First-principles data

compound & space group & system & theory & remark & top optical phonon [cm⁻¹] & expt. \\
\hline
LiN3 & R-3m & - & LDA & without LO-TO splitting & 2246 & LiN3 (C2/m): highest zone-centre phonon 2092 cm⁻¹ (infrared-active asymmetric azide stretch) \\
Y6Al2SiS14 & P3 & - & r²SCAN & without LO-TO splitting & 539 & - \\
In$_{5}$As$_{2}$Sb$_{3}$ & Immm & - & SevenNet-0 (machine-learned potential) & without LO-TO splitting & 115 & - \\
Mo$_{2}$AlC & R$\bar{3}$m & - & r²SCAN & without LO-TO splitting & 629 & - \\
HfZr3O8 & P1 & - & r²SCAN & without LO-TO splitting & 729 & - \\
AgTlGeCl$_{6}$ & P312 & - & r²SCAN & without LO-TO splitting & 296 & - \\
MgCdSnS3 & P3m1 & +1% biaxial strain in the (11-20) plane & PBEsol & without LO-TO splitting & 287 & - \\
Y$_{2}$SiMoO$_{8}$ & I$\bar{4}$ & on the lattice of Y2GeMoO8 & HSE06 & without LO-TO splitting & 918 & - \\
double perovskite NaGdMgWO$_{6}$ & - & - & r²SCAN & without LO-TO splitting & 865 & - \\
In$_{2}$Al$_{2}$AsBi$_{3}$ & P3m1 & - & PBEsol+SOC & without LO-TO splitting & 323 & - \\
P2-sodium cobalt oxide & - & - & r²SCAN+U & without LO-TO splitting & 666 & NaCoO2 (R-3m): highest zone-centre phonon 586 cm⁻¹ (powder, Raman scattering) \\
CsRbTe2 & Pmc21 & +1% biaxial strain in the (001) plane & PET-OMat-S+D3(BJ) (machine-learned potential) & without LO-TO splitting & 158 & - \\
MgAg$_{2}$Cu & I4/mmm & +2.4% biaxial strain in the (110) plane, other dimensions held & EAM (force field) & without LO-TO splitting & 286 & - \\
PtCu3 & C2/m & - & PBEsol & without LO-TO splitting & 253 & - \\
ZrTiNi$_{2}$Si$_{2}$ & P$\bar{4}$m2 & - & N12 & without LO-TO splitting & 387 & - \\
PdCr2O6 & Pnnm & - & r²SCAN+U & without LO-TO splitting & 684 & - \\
cobalt indate (CoIn$_{2}$O$_{4}$) & Fd$\bar{3}$m & - & r²SCAN+U & without LO-TO splitting & 598 & - \\
NbPt$_{2}$ & Immm & - & r²SCAN & without LO-TO splitting & 194 & - \\
Rb$_{2}$TcF$_{6}$ & P$\bar{3}$m1 & - & r²SCAN & without LO-TO splitting & 596 & - \\
FeV2O5 & Cmcm & - & r²SCAN+U & has imaginary modes; without LO-TO splitting & 733 & - \\
CrFe$_{4}$Cu & F$\bar{4}$3m & - & PET-OMat-S (machine-learned potential) & without LO-TO splitting & 403 & - \\
TaW$_{3}$S$_{8}$ & P$\bar{6}$m2 & - & GFN1-xTB (tight binding) & doubtful: it relaxed to a cell whose proportions differ from the given one's by over 8%; without LO-TO splitting & 448 & - \\
PdTe2 & P-3m1 & -0.75% uniaxial strain along [0001] & PBEsol & without LO-TO splitting & 185 & - \\
InGaSb$_{2}$Se$_{2}$Te$_{4}$ & Pm & - & r²SCAN+D3(BJ) & without LO-TO splitting & 203 & - \\